Computed values

C2/m CuNbO3(021) on F-43m InSb(111)A, fit 3; r2SCAN+rVV10; shortest distance across the interface 2.23 Å; interfacial dipole shift 0.707 eV
bismuth niobate (BiNbO4) [Pbcn]; PET-OMat-S (machine-learned potential); average volume per atom 14.7 A^3/atom; vs observed: BiNbO4 (P-1): volume 13.55 Å³/atom (diffraction)
2H-tungsten diselenide [P63/mmc], +3.6% shear strain between [11-20] and [0001]; r2SCAN+D3(BJ); nearest-neighbor distance averaged over all atoms 2.528 Å; shortest bond length from W to its first coordination sphere 2.528 Å; distance from W to its farthest first-shell neighbor 2.532 Å
Be2F8PuTl [P-1]; r2SCAN+U; net magnetization 0.42 μB/atom
Au2CuMg [P4/mmm]; r2SCAN meta-GGA; interband imaginary permittivity ε″ at 3 eV 6.0; interband imaginary permittivity ε″ at 5 eV 3.4
Ag3SnSr2 [Cm]; r2SCAN meta-GGA; bulk modulus 45 GPa
YbCoC2 [Amm2]; r2SCAN meta-GGA; Yb 5d partial density of states at the Fermi level per eV per Yb atom 0.12; Yb 4f partial density of states at the Fermi level per eV per Yb atom 0.88; Co 3d partial density of states at the Fermi level per eV per Co atom 0.54; C 2p partial density of states at the Fermi level per eV per C atom 0.092
Br5MgMnNa [C2/c]; r2SCAN+U+rVV10; calculated E_gap 4.13 eV
N4Sc2TiZr [P2/m]; HSE06 hybrid DFT; calculated E_gap 0.00 eV
Cs3O8Se2 [C2]; HSE06 hybrid DFT; max. abs. magnetic moment per O atom (within atomic spheres) 0.39 Bohr magnetons
Cr3Ti4(PO4)6 [P-1]; r2SCAN+U; ΔEf -2.67 eV per atom
AlMg2Si [P21/m]; r2SCAN meta-GGA; bulk modulus 56 GPa
AgLaSe4Sr2 [P2/m]; r2SCAN meta-GGA; average distance from the Ag site to its 6 nearest neighbors 3.030 Å
PPdY [P63/mmc]; r2SCAN meta-GGA; shear modulus G 49.8 GPa; E-modulus 132 GPa; Poisson's ratio 0.32; ρ 6.66 g/cm3; bulk modulus −V(∂P/∂V) 118 GPa; universal anisotropy 0.20
Rh (001) on a ZnO (10−10) substrate; r2SCAN+rVV10 (remark: this method failed a lab check: a work of adhesion's change between two substrates); work of interfacial separation per unit area 2.24 J/m²; work of adhesion Wad (at most 2γ_metal) 2.24 J/m²; contact angle (CA) 106 °
GaOSY3 [P21/m]; r2SCAN meta-GGA; interband imaginary permittivity ε″ at 0.5 eV 16; interband imaginary permittivity ε″ at 0.75 eV 13; interband imaginary permittivity ε″ at 1 eV 15; interband imaginary permittivity ε″ at 1.25 eV 14; interband imaginary permittivity ε″ at 1.5 eV 12; interband imaginary permittivity ε″ at 2 eV 12